DFT results

At the r²SCAN shifted to the HSE06 gap level, Tl₂GeTe₃O₁₂ (R3̄m) shows a long-wavelength limit of the optical refractive index n∞ of 1.98, a high-frequency dielectric constant of 3.92, an optical constant n at 589 nm of 2.03, a long-wavelength refractive-index anisotropy of 0.049, a 589 nm birefringence of 0.054 and an Abbe no. of 28.

According to r²SCAN+U shifted to the HSE06 gap, FeCuO₃ (R3̄) has a long-wavelength limit of the optical refractive index n∞ of 3.15, a high-frequency dielectric constant of 9.92, an optical constant n at 589 nm of 4.08, a long-wavelength refractive-index anisotropy of 0.095, a 589 nm birefringence of 0.307 and an optical absorption edge at 1 μm⁻¹ (direct transitions only) of 1.82 eV.

According to r²SCAN+rVV10 shifted to the HSE06 gap, MgCaPBr (R3̄m) has a long-wavelength limit of the optical refractive index n∞ of 2.24, a high-frequency dielectric constant of 5.03, an optical constant n at 589 nm of 2.37, a long-wavelength refractive-index anisotropy of 0.025, a 589 nm birefringence of 0.043 and an Abbe no. of 13.

At the r²SCAN shifted to the HSE06 gap level, NaCd2GaF8 (Cmmm) shows a long-wavelength limit of the optical refractive index n∞ of 1.47, a high-frequency dielectric constant of 2.15, an optical constant n at 589 nm of 1.47, a long-wavelength refractive-index anisotropy of 0.025, a 589 nm birefringence of 0.025 and an Abbe no. of 76.

According to r²SCAN shifted to the HSE06 gap, KPuMo2O8 (P-3m1) has a long-wavelength limit of the optical refractive index n∞ of 1.88, a high-frequency dielectric constant of 3.54, an optical constant n at 589 nm of 1.97, a long-wavelength refractive-index anisotropy of 0.007, a 589 nm birefringence of 0.034 and an optical absorption edge at 1 μm⁻¹ (direct transitions only) of 2.73 eV.

According to r²SCAN shifted to the HSE06 gap, ordered Rb₂Mg₀.₅Cd₀.₅Sn (C2/m) has a long-wavelength limit of the optical refractive index n∞ of 3.19, a high-frequency dielectric constant of 10.2, an optical constant n at 589 nm of 3.41, a long-wavelength refractive-index anisotropy of 0.750, a 589 nm birefringence of 1.520 and an optical absorption edge at 1 μm⁻¹ (direct transitions only) of 0.92 eV.

At the r²SCAN+U shifted to the HSE06 gap level, WMn₃O₆ (R3̄) shows a long-wavelength limit of the optical refractive index n∞ of 2.21, a high-frequency dielectric constant of 4.90, an optical constant n at 589 nm of 2.36, a long-wavelength refractive-index anisotropy of 0.013, a 589 nm birefringence of 0.019 and an Abbe no. of 8.6.

At the r²SCAN+rVV10 shifted to the HSE06 gap level, Zr₂Te₄O₁₁Br₂ (P1̄) shows a long-wavelength limit of the optical refractive index n∞ of 2.13, a high-frequency dielectric constant of 4.54, an optical constant n at 589 nm of 2.22, a long-wavelength refractive-index anisotropy of 0.214, a 589 nm birefringence of 0.256 and an Abbe no. of 18.

According to r²SCAN shifted to the HSE06 gap, Al₂GaN₃ (Cc) has a long-wavelength limit of the optical refractive index n∞ of 2.08, a high-frequency dielectric constant of 4.32, an optical constant n at 589 nm of 2.12, a long-wavelength refractive-index anisotropy of 0.005, a 589 nm birefringence of 0.005 and an Abbe no. of 37. As measured, Al2GaN3 (alloy, P63mc) has a refractive index of 2.211 (film, along c, prism coupling at 632.8 nm).

According to r²SCAN shifted to the HSE06 gap, cubic Dy₂O₃ (remark: 4f levels left out) has a long-wavelength limit of the optical refractive index n∞ of 1.90, a high-frequency dielectric constant of 3.62, an optical constant n at 589 nm of 1.93, an Abbe no. of 45, an optical absorption edge at 1 μm⁻¹ (direct transitions only) of 5.53 eV and a calculated absorption threshold measured from the band-gap energy of 0.04 eV. Experiment gives it a refractive index of 1.9757 (single crystal, at 589.3 nm, small-prism refractometry). Experiment gives Dy2O3 (Ia-3) an electronic permittivity of 3.42 (optical region, evaporated thin film).

According to r²SCAN+U shifted to the HSE06 gap, UCaNaCl₆ (P3̄1c) has a long-wavelength limit of the optical refractive index n∞ of 1.71, a high-frequency dielectric constant of 2.92, an optical constant n at 589 nm of 1.75, a long-wavelength refractive-index anisotropy of 0.036, a 589 nm birefringence of 0.042 and an Abbe no. of 20.

At the r²SCAN shifted to the HSE06 gap level, NaTa3O8 (Ibam) shows a long-wavelength limit of the optical refractive index n∞ of 2.17, a high-frequency dielectric constant of 4.73, an optical constant n at 589 nm of 2.23, a long-wavelength refractive-index anisotropy of 0.092, a 589 nm birefringence of 0.107 and an Abbe no. of 30.